Computed values

* C14H16CuN2O6 (P21/c): HSE06 hybrid DFT maximum magnitude of the atomic-sphere moment μ(Cu) 0.75 μ_B
* WFeRuZn (F-43m): r2SCAN meta-GGA DOS(E$_F$) 0.56 per eV per atom
* Mo$_3$PdPtN (P2$_1$3, No. 198): r2SCAN meta-GGA formation energy -0.3 eV/atom
* Li$_5$TcO$_6$ (C2/m, No. 12): r2SCAN shifted to the HSE06 gap refractive index at 48° from [001] at a wavelength of 589 nm 2.72, refractive index along the b axis at 589 nm 2.78, n (λ = 589 nm, E at 28° to a) 2.85
* AgPdF$_3$ (P2$_1$/m, No. 11): r2SCAN meta-GGA closest Pd–F contact distance 1.96 Å, closest Ag–F contact distance 2.37 Å
* BaBi2O4 (C2/m): DFT-LDA computed band gap E$_g$ 2.6 eV
* zinc telluride (P6$_4$22, No. 181), sheared by +2.25% between the [0001] and [1$\bar{1}$00] axes: bond-order (force field) (remark: doubtful: it relaxed to a cell whose proportions differ from the given one's by over 8%) E$_{strained}$ − E$_{unstrained}$ 1.018 meV atom⁻¹, τ 0.583 GPa
* ordered Cs$_{0.8}$K$_{0.2}$H (R$\bar{3}$m, No. 166): HSE06 hybrid DFT computed band gap E$_g$ 3.3 eV
* Ga$_2$Al$_4$Sb$_3$As$_3$ (I$\bar{4}$2d, No. 122): r2SCAN+rVV10 crystal density 4.52 g/cm3, energy relative to the most stable decomposition products 43 meV atom⁻¹, energy of cohesion 3.59 eV/atom
* ordered Cs$_{0.5}$Rb$_{0.5}$GdO$_2$ (P$\bar{6}$m2, No. 187): r2SCAN meta-GGA energy above the ground-state hull 1 meV atom⁻¹, energy of cohesion 5.44 eV/atom, crystal density 6.74 g/cm3
* Ca$_3$Mg$_2$Fe(CO$_3$)$_6$ (P$\bar{1}$, No. 2): r2SCAN+U stiffness matrix element C$_{44}$ 33.4 GPa, stiffness matrix element C$_{55}$ 52.0 GPa, stiffness matrix element C$_{66}$ 53.1 GPa, stiffness matrix element C$_{14}$ 22.6 GPa, stiffness matrix element C$_{15}$ 2.3 GPa, stiffness matrix element C$_{16}$ -14.1 GPa
* GeS2 (I-42d): rSCAN formation energy -0.4 eV/atom [experiment: GeS2 (P21/c): formation enthalpy -125 kJ/mol (at 298 K, by fluorine bomb calorimetry)]
* Ba$_2$BiH (P4/nmm, No. 129): PET-OMat-S (machine-learned potential) lowest optical phonon frequency at Γ (imaginary shown as negative) 38.07 cm⁻¹
* MgSc$_4$PtCu$_2$ (R$\bar{3}$m, No. 166): r2SCAN meta-GGA computed band gap E$_g$ 0.0 eV
* Co$_3$Ni$_4$ (Immm, No. 71): r2SCAN meta-GGA maximum atomic magnetic moment μ$_{max}$ 2.02 μ_B, volume magnetization μ$_{0M}$ 1.33 T, spin polarization ratio at the Fermi energy (absolute value) 59 %, energy of the lowest non-ferromagnetic order relative to the ferromagnetic state 38 meV per magnetic atom
* La3Zn2Sn2 (Immm), neutral Sn interstitial, 35-atom cell: r2SCAN meta-GGA displacement d$_{max}$ of the most displaced host atom 3.857 Å
* Ba$_2$CoRuO$_6$ (I4/mmm, No. 139): r2SCAN+U Ba 5d projected DOS at the Fermi level (states/eV per Ba atom) 0.062, Co 3d projected DOS at the Fermi level (states/eV per Co atom) 0.29, Ru 4d projected DOS at the Fermi level (states/eV per Ru atom) 1.18, O 2p projected DOS at the Fermi level (states/eV per O atom) 0.29
* BaMo2(PO4)3 (R-3c): HSE06 hybrid DFT maximum magnitude of the atomic-sphere moment μ(Mo) 1.43 μ_B
* diiron boride (C2/m, No. 12): HSE06 hybrid DFT computed band gap E$_g$ 0.0 eV [experiment: Fe2B (I4/mcm): band gap 0 eV (a metal, no gap)]
* Cr$_3$GaN (P$\bar{4}$m2, No. 115), neutral $\mathrm{V_{Cr}}$, Wyckoff 1a, (x, y, z) = (0, 0, 0), Cr-rich chemical potentials: r2SCAN meta-GGA E$_f$ (unrelaxed) 1.01 eV, total magnetic moment change ΔM 3.8 μ_B
* KPu2F6 (I4/mmm): r2SCAN+U closest Pu–F contact distance 2.39 Å, closest K–F contact distance 2.69 Å
* NiAs-type IrSn(10$\bar{1}$1) surface, top layer a half-occupied layer of Ir, then Sn: r2SCAN meta-GGA isotropic surface stress f (tensile positive) 0.7 N/m
* LaYIn$_6$ (P$\bar{6}$m2, No. 187), neutral $\mathrm{V_{In}}$ (site 1 of 2), 24-atom supercell, elemental reference states: r2SCAN meta-GGA defect formation enthalpy ΔH$_f$ 1.1 eV
* Ta$_2$TiSi$_2$C$_5$ (P3m1, No. 156), under biaxial strain of -4.5% in the (11$\bar{2}$0) plane, other dimensions fixed: r2SCAN meta-GGA lowest optical phonon frequency at Γ (imaginary shown as negative) 44.91 cm⁻¹
* SrCu$_2$BSe$_4$ (I$\bar{4}$2m, No. 121): r2SCAN meta-GGA Sr 4d projected DOS at the Fermi level (states/eV per Sr atom) 0.085, Cu 3d projected DOS at the Fermi level (states/eV per Cu atom) 0.69, B 2p projected DOS at the Fermi level (states/eV per B atom) 0.081, Se 4p projected DOS at the Fermi level (states/eV per Se atom) 0.59
* LaSc$_2$NO$_2$ (P$\bar{3}$m1, No. 164): r2SCAN meta-GGA density of states within about 0.4 eV of the Fermi energy 0.234 states/eV per atom
* ordered Hg$_{0.8}$Zn$_{0.2}$Se$_{0.4}$Te$_{0.6}$(11$\bar{2}$0) surface (R3m, No. 160), 4.4 Å thin film: DFT-LDA (remark: doubtful: it includes the strain energy of another functional's geometry) surface formation energy 0.2 J/m2
* Ti$_4$CuO$_2$ (Cmcm, No. 63): PBEsol+DMFT at 600 K with a fixed double counting DMFT magnetic-ion character of the band-edge states (lesser of the two edge values, 0 if there is no gap or a broad band defines it) 0.00 %
* InP$_{0.5}$As$_{0.5}$–In$_{0.3125}$Al$_{0.6875}$As$_{0.875}$P$_{0.125}$ heterointerface on a (001) InP substrate: HSE06 with spin–orbit coupling ΔE$_v$ (first layer relative to the second layer) 0.177 eV, computed bandgap of the first layer 0.834 eV
* Y$_2$RhGe (P2$_1$/m, No. 11): r2SCAN meta-GGA bulk modulus 89 GPa
* BaTa$_2$As$_2$O$_{11}$ (R$\bar{3}$m, No. 166): MACE-MPA-0 (machine-learned potential) bulk modulus 72 GPa
* In3AsTeSe2 (Cm), electrons: r2SCAN with spin–orbit coupling (remark: The undoped crystal's own electrons and holes change the coefficient by 10 μV/K or more up to 10¹⁸ per cm³ at 900 K, and the second set's often at heavier doping and lower temperature too. Those values hang on the gap, and on giving electrons and holes the same relaxation time. r2SCAN usually makes a gap too narrow. HSE06 gives these bands a gap of 1.10 eV) maximum power factor divided by relaxation time at 300 K 1.3 ×10¹⁰ W/(m K² s), maximum power factor divided by relaxation time at 600 K 6.2 ×10¹⁰ W/(m K² s), maximum power factor divided by relaxation time at 900 K 16 ×10¹⁰ W/(m K² s)